First-principles data

Q: What does r²SCAN give for Ag3Zn3Ga2 (space group C2/m, No. 12)?
A: The volume is 16 Å3/atom.

Q: What does r²SCAN give for Ba4GaSbO8 (space group Cmmm)?
A: The volume is 16 Å3/atom.

Experimentally, Sc3In (P63/mmc) has a volume of 23.13 Å³/atom (diffraction).
Q: What does r²SCAN give for hexagonal Sc3In (space group P63/mmc)?
A: The volume is 23 Å3/atom.

Experiment gives unstrained Ta2O5 (Pmmm) a volume of 12.73 Å³/atom (diffraction).
Task: estimate the r²SCAN result for Ta2O5 (ditantalum pentoxide) (space group C2/m, No. 12) (under biaxial strain of +2% in the (100) plane).
Answer: volume 18 Å3/atom

Q: What does r²SCAN give for cubic Laves phase terbium dialuminide?
A: The volume is 20 Å3/atom.

Q: What does r²SCAN give for Co2Ni5Cu (space group Immm, No. 71)?
A: The volume is 11 Å3/atom.

Q: What does r²SCAN give for Pt3Zn2Ga (space group P-3m1, No. 164)?
A: The volume is 14 Å3/atom.

Task: estimate the GGA-PBEsol result for Ta10PdPt (space group C2/m).
Answer: volume 17 Å3/atom